formula & symmetry & method & result & expt. \\
\hline
TiPtSi & Pnma & r2SCAN & α_V/3 at room temperature 8.3 ppm/K; average linear CTE (300–1000 K) 9.1 ppm/K; coefficient of thermal expansion at room temperature in the full quasiharmonic approximation 8.7 ppm/K; electronic component α_e of the coefficient of thermal expansion 0.1 ppm/K; mode-averaged Grüneisen parameter ⟨γ⟩ at room temperature 1.98; thermal pressure coefficient γ_V at room temperature 5.0 MPa/K & - \\
cinnabar (mercuric sulfide) & P3_221 & r²SCAN+rVV10 & α_V/3 at room temperature 17.5 ppm/K; mode-averaged Grüneisen parameter ⟨γ⟩ at room temperature 0.79; thermal pressure coefficient γ_V at room temperature 1.3 MPa/K; relative volume increase due to zero-point motion 0.19 % of volume; mean atomic volume V_at (T = 300 K) 24.20 Å³/atom; density ρ at room temperature 7.98 g/cm^3 & linear thermal expansion coefficient = 21.17 10⁻⁶/K (cinnabar, along c, 298 K), volume = 23.55 Å³/atom (diffraction), density = 8.1 g/cm³ (trigonal, red, 293 K) \\
In4SbAs3 & P-43m & r²SCAN+rVV10 & α_V/3 at room temperature 5.2 ppm/K; average linear CTE (300–1000 K) 5.5 ppm/K; coefficient of thermal expansion at room temperature in the full quasiharmonic approximation 5.3 ppm/K; mode-averaged Grüneisen parameter ⟨γ⟩ at room temperature 0.64; thermal pressure coefficient γ_V at room temperature 0.86 MPa/K; relative volume increase due to zero-point motion 0.28 % of volume & - \\
Mg3CdO4 & Pmn2_1 & r2SCAN & α_V/3 at room temperature 4.9 ppm/K; average linear CTE (300–1000 K) 6.8 ppm/K; coefficient of thermal expansion at room temperature in the full quasiharmonic approximation 5.0 ppm/K; mode-averaged Grüneisen parameter ⟨γ⟩ at room temperature 0.71; thermal pressure coefficient γ_V at room temperature 1.7 MPa/K; relative volume increase due to zero-point motion 0.85 % of volume & - \\